Formula  Space group  Case  Theory  Remark  Result  experimental value
NaPtRhO₄  Pnma, no. 62  -  a fit to the RPA's screening (on r2SCAN's bands)  -  screening parameter μ 1.41 Å⁻¹  -
Ta₃In  P4/mmm, no. 123  -  GAM  -  lowest optical phonon frequency at Γ (imaginary shown as negative) 128.2 1/cm  -
YSc₄O(021) slab  Cmcm, no. 63  -  r2SCAN+rVV10  -  vacuum work function 3.14 eV  -
Sr₃NiInO₆  C2/c, no. 15  -  r2SCAN+U  -  average electron effective mass 4.20 m0  -
Li3Ag2Ge3  Pn-3m  -  HSE06 + SOC  -  S (undoped, 300 K) -22 μV K⁻¹; S (undoped, 600 K) -18 μV K⁻¹; S (undoped, 900 K) -17 μV K⁻¹  -
C₁₀H₆N₁₂O₈  P2₁/c, no. 14  -  r2SCAN+rVV10  -  energy above hull (E_hull) 649 meV/atom; E_coh 4.71 eV atom⁻¹; calculated density 1.88 g/cm^3  -
Bi2ZnF8  C2/m  -  r²SCAN  -  absolute value of eQV_zz/h at the zinc nucleus 10.3 MHz; highest NQR transition frequency for Zn 3.07 MHz  -
CsCd₄P₃  P4/mmm, no. 123  -  r²SCAN  -  lowest optical phonon frequency at Γ (imaginary shown as negative) 40.58 1/cm; Tr(κ_L)/3 at room temperature 1.213 W m-1 K-1; κ_L (⊥ c, 300 K) 1.572 W m-1 K-1; c-axis κ_lat at room temperature 0.496 W m-1 K-1; isotopically pure lattice thermal conductivity κ_pure at room temperature, averaged over x, y and z 1.218 W m-1 K-1  -
Sr₂TiO(PO₄)₂  Cc, no. 9  strontium antisite on the titanium site (SrTi), at the chemical potential limit most favorable to the defect  r2SCAN with HSE06 band edges  -  defect formation enthalpy with the Fermi energy at midgap 3.12 eV  -
SrAg6As2  P4/mmm  In substituting for Ag (site 1 of 3), 1 in 24  optB86b-vdW  doubtful: it includes the strain energy of another functional's geometry  energy of substitution -0.34 eV  -
Heusler Co₂MnGe  -  using the r²SCAN-relaxed structure  RPA  from ferromagnetic hcp Co and α-Mn  E_f -0.22 eV atom⁻¹  formation enthalpy = -126.4 kJ/mol (powder, 298 K, high-temperature direct synthesis calorimetry)
BaRh₂Zn  Pmmn, no. 59  -  r²SCAN  -  volume per atom 23.7 A^3/atom  -
SrBi₂O₄  C2/m, no. 12  -  r2SCAN+rVV10  -  electric field gradient V_zz at Sr 5.02 ×10²¹ V/m²; η_Q(Sr) 0.48; absolute value of eQV_zz/h at the strontium nucleus 37.1 MHz; highest NQR transition frequency for Sr 6.06 MHz  -
Tl3Y3HfS8  R-3m  -  r2SCAN+rVV10  -  volume per atom 26.6 A^3/atom  -
YVO₂(SeO₃)₂  Aem2, no. 39  -  r2SCAN shifted to the HSE06 gap  -  static refractive index n(0) 2.12; high-frequency dielectric constant 4.51; real refractive index (589 nm) 2.23; long-wavelength birefringence 0.329; birefringence at 589 nm 0.452; direct absorption onset at α = 1 μm⁻¹ 3.06 eV  -
Ta₃Mo₅  Imm2, no. 44  under 2 GPa  EAM (force field)  -  volume per atom 16.3 A^3/atom  -